DFT results

r2SCAN+rVV10 with HSE06 band edges predicts that the S self-interstitial (S_i) in Cd3TeS2 [Fdd2, no. 43] has a unpaired electrons (charge +2) of 0.00, a unpaired electrons (charge +1) of 1 and a unpaired electrons (charge 0) of 0.00.
r2SCAN meta-GGA predicts that RuCa2P4 [Pbca, no. 61] has a mean electron mass of 0.44 electron masses.
r2SCAN0 gives Y6ScInN8 [P2/m] a theoretical widest gap near the Fermi level of 2.460 eV and a theoretical gap between filled and empty levels of 2.460 eV.
r2SCAN meta-GGA gives Ag4SO4Te [P213, no. 198] a specific heat at 300 K of 0.312 J/(g K).
r2SCAN meta-GGA gives a neutral vacant Ba site (Va_Ba) in PtBaAs [P-6m2, no. 187] (Ba-rich conditions) a defect formation energy of 4.40 eV.
r2SCAN+rVV10 gives iridium oxide (100) [P42/mnm] on top of zirconia(100) [P42/nmc] a shortest distance across of 1.93 Å and an interface dipole of 2.03 eV.
r2SCAN meta-GGA gives Hf2ON2 [P1, no. 1] an energy above hull of 7 meV/atom, a cohesive energy of 7.49 eV/atom, a density of 10.5 g/cm³ and a formation energy with spin-orbit coupling of -2.459 eV/atom.
r2SCAN+rVV10 shifted to the HSE06 gap gives Cs2TlI3 [Immm] an onset of direct absorption at 1 per μm of 4.14 eV, a theoretical onset above band gap of 0.01 eV, an onset of direct absorption at 10 per μm of 4.16 eV, a direct absorption at 589 nm of 0.00 per μm and an efficiency of an ideal solar cell 0.5 μm thick by direct absorption of 0.0 %.
r2SCAN+rVV10 gives erbium antimonide (100) [Fm-3m] on top of strontium polonide (100) [Fm-3m] (remark: this method failed a lab check: work of separation) a work of separation of 0.45 J/m².
r2SCAN meta-GGA predicts that Mg2(OH)3Cl [Pnma] has a mean Bader basin volume (Mg) of 4.9 Å³, a mean Bader basin volume (O) of 17.0 Å³, a mean Bader basin volume (H) of 2.6 Å³ and a mean Bader basin volume (Cl) of 29.9 Å³.
optB86b-vdW+U gives chalcopyrite CuAlSe2 [I-42d] a mean electron mass of 0.14 electron masses.
r2SCAN meta-GGA gives Ge3N4 [I-43d, no. 220] (remark: without LO-TO splitting) a top optical phonon of 857 cm⁻¹. Measurements on Ge3N4 (Fd-3m) find a highest zone-centre phonon of 856 cm⁻¹ (powder, Raman spectroscopy).
r2SCAN+SOC gives electrons in Cu2O [Cmcm] (remark: The undoped crystal's own electrons and holes change the coefficient by 10 μV/K or more up to 10¹⁸ per cm³ at 600 K and up to 10¹⁹ at 900 K, and the second set's often at heavier doping and lower temperature too. Those values hang on the gap, and on giving electrons and holes the same relaxation time. r2SCAN usually makes a gap too narrow. HSE06 gives these bands a gap of 1.89 eV) a highest power factor over relaxation time (300 K) of 6.6 ×10¹⁰ W/(m K² s), a highest power factor over relaxation time (600 K) of 16 ×10¹⁰ W/(m K² s) and a highest power factor over relaxation time (900 K) of 28 ×10¹⁰ W/(m K² s).
r2SCAN meta-GGA gives ZnZrSc4 [P4/mmm, no. 123] an energy of formation of -0.09 eV per atom.
r2SCAN meta-GGA gives Sn6Ti10B [P-31m, no. 162] a bulk modulus of 117 GPa.
r2SCAN meta-GGA gives KBaBiWO6 [Cm] a net moment of 0.00 μB per atom.
SCAN+rVV10 predicts that ordered TiTe2.5Se0.5 [Pm, no. 6] (remark: doubtful: it includes the strain energy of another functional's geometry) has an energy of mixing from TiSe3 and TiTe3 in the P21/m structure of 0.819 meV/atom.
r2SCAN+rVV10 gives P2/c GdTaO4(010) on Cmcm MgTi2O5(001) a work of separation of 1.22 J/m², a shortest distance across of 1.97 Å and an interface dipole of -0.03 eV.
Meep, on r2SCAN with the gap of HSE06 predicts that rutile TiO2 [P42/mnm] has an efficiency of a flat lens's zone at 633 nm of 61.9 %.
r2SCAN+rVV10 predicts that a random alloy of Cd0.636Zn0.364Se [P63mc] has a mixing energy of 10.1 meV/atom, an interaction parameter of 0.088 eV per shared site, a density of 5.55 g/cm³ and a volume above Vegard's law of -0.3 %.
PET-OMat-S (machine-learned potential) predicts that Co4Cr3 [I4/mmm, no. 139] (remark: doubtful: it relaxed to a cell whose proportions differ from the given one's by over 8%) has a volume of 11.1 Å³ per atom.
HSE06 hybrid DFT gives CdSrBaSbP [Cmc21, no. 36] a theoretical band gap of 1.02 eV.
r2SCAN meta-GGA predicts that Y3RhPt2In2Sn [Amm2] has an elastic constant (C11) of 133 GPa, an elastic constant (C12) of 91.0 GPa, an elastic constant (C13) of 91.5 GPa, an elastic constant (C22) of 173 GPa, an elastic constant (C23) of 83.9 GPa and an elastic constant (C33) of 165 GPa.
G0W0 from r2SCAN gives BaC4O4 [I4/mcm, no. 140] a theoretical band gap by G0W0 of 5.56 eV.